The element dysprosium has an electron affinity of 0.015 eV.

In the gas phase, osmium has an electron affinity of 1.08 eV as a free atom.

The electron affinity of nitrogen is not positive, as its atom forms no stable anion.